Formula  Symmetry  measured  Theory  Result
TaFeSi  Pnma  -  r2SCAN meta-GGA  heat capacity at constant pressure at 300 K 67.5 J/(mol K); specific heat at 300 K 0.254 J/(g K); electrons part of heat capacity 1.2 J/(mol K)
211 MAX phase Ta2AlC  -  heat capacity = 93.6 J/(mol K) (polycrystal, 298 K, experiment)  r2SCAN meta-GGA  heat capacity at constant pressure at 300 K 82.8 J/(mol K); specific heat at 300 K 0.206 J/(g K); electrons part of heat capacity 0.8 J/(mol K)
V2GaC MAX phase  -  -  r2SCAN meta-GGA  heat capacity at constant pressure at 300 K 80.8 J/(mol K); specific heat at 300 K 0.439 J/(g K); electrons part of heat capacity 1.6 J/(mol K)
ordered TiGe0.25Si1.75  I2_12_12_1  -  r2SCAN meta-GGA  heat capacity at constant pressure at 300 K 66.6 J/(mol K); specific heat at 300 K 0.579 J/(g K); electrons part of heat capacity 0.6 J/(mol K)
MnFeCoSi  F-43m  -  r2SCAN meta-GGA  heat capacity at constant pressure at 300 K 90.0 J/(mol K); specific heat at 300 K 0.455 J/(g K); electrons part of heat capacity 1.2 J/(mol K)
Ni2Zn3Ge  Fd-3m  -  r2SCAN meta-GGA  heat capacity at constant pressure at 300 K 147.6 J/(mol K); specific heat at 300 K 0.382 J/(g K); electrons part of heat capacity 1.2 J/(mol K)
ordered Zr0.25Ti0.75N  Pm-3m  -  r2SCAN meta-GGA  heat capacity at constant pressure at 300 K 40.0 J/(mol K); specific heat at 300 K 0.551 J/(g K); electrons part of heat capacity 0.6 J/(mol K)
Zr5Al3C  P63/mcm  -  r2SCAN meta-GGA  heat capacity at constant pressure at 300 K 207.0 J/(mol K); specific heat at 300 K 0.376 J/(g K); electrons part of heat capacity 4.5 J/(mol K)
ω-Ti  -  Ti (hcp, P63/mmc): heat capacity = 25 J/(mol K) (300 K)  r2SCAN meta-GGA  heat capacity at constant pressure at 300 K 24.0 J/(mol K); specific heat at 300 K 0.501 J/(g K); electrons part of heat capacity 0.6 J/(mol K)
HoPtSn  P-62m  -  r2SCAN meta-GGA  heat capacity at constant pressure at 300 K 75.0 J/(mol K); specific heat at 300 K 0.157 J/(g K); electrons part of heat capacity 0.6 J/(mol K)
Ho2Cu2In  P4/mbm  -  r2SCAN meta-GGA  heat capacity at constant pressure at 300 K 126.5 J/(mol K); specific heat at 300 K 0.221 J/(g K); electrons part of heat capacity 2.5 J/(mol K)
Cr3SnN  P-4m2  -  r2SCAN meta-GGA  heat capacity at constant pressure at 300 K 113.5 J/(mol K); specific heat at 300 K 0.393 J/(g K); electrons part of heat capacity 2.0 J/(mol K)
stannite Cu2ZnGeSe4  I-42m  -  r2SCAN meta-GGA  heat capacity at constant pressure at 300 K 192.0 J/(mol K); specific heat at 300 K 0.330 J/(g K)
Sc2GeSe  R-3m  -  r2SCAN meta-GGA  heat capacity at constant pressure at 300 K 95.6 J/(mol K); specific heat at 300 K 0.396 J/(g K); electrons part of heat capacity 0.4 J/(mol K)
ordered Sn0.125Ge0.875  P-43m  -  r2SCAN meta-GGA  heat capacity at constant pressure at 300 K 23.4 J/(mol K); specific heat at 300 K 0.298 J/(g K)